Calculated properties

WMoSi2 in #99 by LAK => formation energy -0.23 eV per atom
HfRh in #221 by r2SCAN => formation energy -0.88 eV per atom; vs expt.: formation enthalpy -191.6 kJ/mol (experimental value quoted from Topor and Kleppa)
K2CeUS4 in P2/m by r²SCAN+rVV10 => formation energy -1.96 eV per atom
CsNaFe9(PO4)6F2 in #2 by r²SCAN+U => formation energy -2.24 eV per atom
Bi2SbS in #166 by RPA@r²SCAN => formation energy -0.06 eV per atom
Li3CrV4O8 in C2/m by r²SCAN+U => formation energy -2.37 eV per atom
HgCd3As2Br2 in #51 by r2SCAN => formation energy -0.49 eV per atom
Bi2MnTe4 in #166 by rev-vdW-DF2 => formation energy -0.17 eV per atom
Zr2Pt2Ga in #15 by r2SCAN => formation energy -1.02 eV per atom
SrN3I in #11 by vdW-DF-cx => formation energy -1.05 eV per atom
MgHgZn2S4 in I-42m by r²SCANh => formation energy -0.98 eV per atom
α-GeS by OFR2 => formation energy -0.25 eV per atom; vs expt.: formation enthalpy -69 kJ/mol, or -0.358 eV/atom (298 K)
MnGaO3 in Cmcm by r²SCAN+U => formation energy -2.05 eV per atom
Fe(SeO3)2 in #14 by r²SCAN+U => formation energy -0.99 eV per atom
Al0.75Ti0.25B2 in #191, random alloy by r2SCAN => formation energy -0.28 eV per atom
Ca3ZnO4 in #139 by rSCAN (remark: doubtful: it includes the strain energy of another functional's geometry) => formation energy -2.79 eV per atom
Cu3O4 in #12 by r²SCAN+U => formation energy -0.57 eV per atom
Zr3CO4 in #11 by r²SCAN+rVV10 => formation energy -3.04 eV per atom
BaZn2 in #74 by r2SCAN => formation energy -0.20 eV per atom
HfZrIn in P4/nmm by r²SCAN+SOC (remark: doubtful: it includes the strain energy of another functional's geometry) => formation energy -0.20 eV per atom
CaHf2Ir2 in I4/mmm by PET-OMat-S (machine-learned potential) => formation energy -0.78 eV per atom
RhZn2Ga in #11 by PBEsol => formation energy -0.37 eV per atom
Ti2Co4AlIr in #123 by MACE-MPA-0 (machine-learned potential) => formation energy -0.46 eV per atom
Sc4AgGa2In in #166 by PBEsol => formation energy -0.51 eV per atom